compound  symmetry  functional  E_form [eV/atom]  measured
Pb2Cd4Se3Te3  Cm, monoclinic  DFT (r2SCAN)  -0.51  -
AgZn2AlO4  I-42m  hybrid DFT (HSE06)  -1.71  -
ZrNiZn4  Pmma, orthorhombic  DFT (r2SCAN)  -0.28  -
MgCdPb2As4  I-4, tetragonal  DFT-PBEsol  -0.01  -
ilmenite CdTiO3  R-3  r²SCANh  -2.57  formation enthalpy = -1231 kJ/mol, or -2.551 eV/atom (298 K, Barin's thermochemical tables)
Sr4ZnCdP2As2  Pm, monoclinic  hybrid DFT (HSE06)  -0.98  -
Y4Ni6TlInGe8  I-42m, tetragonal  DFT-PBEsol  -0.60  -
Sc3ZrS4  P2/c, monoclinic  DFT (r2SCAN)  -1.98  -